Computed values

At the r2SCAN+rVV10 and r2SCAN level, Sb2S3 in R-3m shows a Frohlich constant for electrons of 0.650, a binding energy of the electron polaron of 18 meV, an electron polaron effective mass of 0.25 m_e, a hole Fröhlich coupling constant of 0.972, a binding energy of the hole polaron of 28 meV and a m* (hole polaron) of 0.75 m_e.

According to r2SCAN meta-GGA, Ca₂RhPtN in No. 123 has a reflectance at 450 nm of 52 %, a reflectance at 550 nm of 61 %, a reflectance at 633 nm of 65 % and a reflectance at 650 nm of 65 %.

According to r2SCAN meta-GGA, CuGeSiP₃ in No. 8 has a C11 of 206 GPa, a C12 of 41.8 GPa, a C13 of 49.5 GPa, a C22 of 180 GPa, a C23 of 66.5 GPa and a C33 of 177 GPa.

At the r2SCAN+rVV10 shifted to the HSE06 gap level, CsRb₅Cl₆ in No. 12 shows a direct optical absorption onset E_onset at 1 μm⁻¹ of 6.33 eV, a calculated excess of the optical onset over the energy gap of 0.02 eV, a direct optical absorption onset E_onset at 10 μm⁻¹ of 7.15 eV, an α at 589 nm (direct transitions only) of 0.00 per μm and a photovoltaic efficiency limit of a 0.5 μm film from direct optical transitions of 0.0 %.

According to vdW-DF-cx, a (112̄0)-oriented PbS surface in No. 194 (8.1 Å thick) has a calculated bandgap energy of 0.93 eV. In experiments on bulk PbS (Fm-3m), the band gap is 0.41 eV (powder, diffuse reflectance).

At the PET-OMat-S (machine-learned potential) level, TaMoRu₂Si₂ in No. 25 (periodic 2/2 multilayer) shows a V/N of 14.5 Å^3/atom.

According to DFT-LDA, Sn₇Ge₄Si in No. 156 has an enthalpy of formation of 0.09 eV atom⁻¹.

According to r2SCAN meta-GGA, Sc₆CuSe₂ in No. 189 has a reflectance at 450 nm of 39 %, a reflectance at 550 nm of 50 %, a reflectance at 633 nm of 53 % and a reflectance at 650 nm of 53 %.

At the r2SCAN meta-GGA level, TiAl deposited on AlGaAs₂(110) shows an interface energy per unit area of 0.01 J/m².

According to mTASK, Cs₂Te₅ in No. 12 (remark: doubtful) has a directionally averaged hole effective mass (harmonic mean) of 0.536 m_e.

At the r2SCAN meta-GGA level, In3AlSbAs3 in Amm2 (remark: doubtful: the gap is so narrow that the bands may be inverted) shows an effective mass of electrons of 0.03 m_e.

At the r2SCAN meta-GGA level, MnAmS₃ in No. 62 shows a Mn local moment of 3.62 μB and an Am local moment of 6.15 μB.

According to r2SCAN+rVV10, K3NpPu3Te8 in R-3m has a Np local moment of -3.25 μB and a Pu local moment of 4.97 μB.

At the r2SCAN meta-GGA level, Ca3Ag5F12 in P-62m shows a ⟨V_Bader⟩(Ag) of 17.8 Å3, a ⟨V_Bader⟩(Ca) of 11.4 Å3 and a ⟨V_Bader⟩(F) of 13.3 Å3.

At the HSE06+BSE level, MgGeO₃ in No. 11 (biaxially strained by +1.2% in the (001) plane) shows a binding energy Eb of the lowest-energy direct exciton of 0.866 eV, a lowest bright exciton energy of 4.413 eV and a n(589 nm) with excitonic effects of 1.754. Measurements on unstrained MgGeO3 (phase not stated) find a refractive index of 1.755 (at 589 nm, middle principal value).

According to HISS, the (100) surface of ZrCuGa in Pnma (12.9 Å film) has a near-Fermi-level density of states (DOS, window half-width ≈ 0.2 eV) of 0.501 states/eV per atom.

According to r2SCAN+rVV10, tetragonal YSi₂(001) on cubic C(100) has a minimum distance across the interface d_min of 1.90 angstrom.

At the r2SCAN+U+rVV10 level, RbCdVCl6 in C2 shows a net magnetic moment μ of 0.00 μ_B/atom.

According to r2SCAN meta-GGA, CuAuGa₄ in No. 123 has a Cu 3d contribution to N(EF) in states per eV per Cu atom of 0.083, an Au 5d contribution to N(EF) in states per eV per Au atom of 0.081, a Ga 4s contribution to N(EF) in states per eV per Ga atom of 0.083 and a Ga 4p contribution to N(EF) in states per eV per Ga atom of 0.27.

At the r2SCAN meta-GGA level, La₅Ga₂P in No. 62 shows a DOS at the Fermi level of 0.73 per eV per atom.

According to r2SCAN meta-GGA, Zr2Cu in C2/m has a C11 of 145 GPa, a C12 of 72.8 GPa, a C13 of 99.0 GPa, a C22 of 155 GPa, a C23 of 90.2 GPa and a C33 of 170 GPa.

At the r2SCAN meta-GGA level, Y₃HfP₄ in No. 65 shows an incompressibility of 104 GPa.

At the r2SCAN shifted to the HSE06 gap + spin-orbit coupling level, Fr2LiGaF6 in P-3m1 shows a refractive index n (λ → ∞) of 1.52, an electronic dielectric constant of 2.31, a n(589 nm) of 1.53, a birefringence in the long-wavelength limit of 0.003, a birefringence at 589 nm of 0.003 and a constringence of 85.

According to DFT (PBEsol), Fe₅Pd₆Ge in No. 71 (cell parameters taken from Fe₅Ni₆Ge) has a net magnetic moment μ of 1.15 μ_B/atom.

At the r2SCAN meta-GGA level, Ca₉Sn₃N₂ in No. 164 shows a free-carrier plasma frequency of 2.11 eV, a √⟨v_F²⟩ of 3.09 ×10⁵ m/s, a ρλ of 38.9 ×10⁻¹⁶ Ω m², a ħω_p,min of 1.92 eV, a max. plasma freq. of 2.20 eV and a figure of merit ρλ along the optimal transport axis of 35.4 ×10⁻¹⁶ Ω m².

At the r2SCAN meta-GGA level, KNaV2O6 in C2/c (at 300 K) shows a phononic part of the thermal conductivity for heat flow along the crystallographic a axis of 1.6 W m⁻¹ K⁻¹, a b-direction phonon thermal conductivity kph of 1.3 W m⁻¹ K⁻¹ and a κ_lat (c axis) of 2.7 W m⁻¹ K⁻¹.

According to r2SCAN+rVV10, CrSeBr in Pmmn has an in-plane electron effective mass of 0.42 m_e, a me* (DOS) of 2.1 m_e, an effective density of states in the conduction band at 300 K of 7.7e+19 cm⁻³, an energy difference from the first conduction band to the next with the same spin of 0.00 eV, an energy offset to the CBM of the other spin channel of 1.43 eV and a hole effective mass mh* of 0.23 m_e.

According to r2SCAN+rVV10, SrYSb in No. 139 has a logarithmic volume derivative of the magnetic moment of -1.07 and a bulk modulus (K) of 41.8 GPa.

At the r2SCAN+rVV10 with HSE06 band edges level, a missing Y atom in LaYTe₃ in No. 63 (optimal growth conditions for forming the defect) shows a formation energy with the Fermi level at midgap of 2.09 eV.

According to r2SCAN+rVV10, InTiTe₂ in No. 160 has a net magnetic moment μ of 0.00 μ_B/atom.

According to r2SCAN meta-GGA, UNi2Sn in Fm-3m has a DOS at the Fermi level of 1.26 per eV per atom.

According to r2SCAN+U, CuVO(SeO₃)₂ in No. 14 has a crystal density of 4.26 g/cm^3 and a decomposition energy ΔEd (compound minus competing phases) of 4 meV/atom.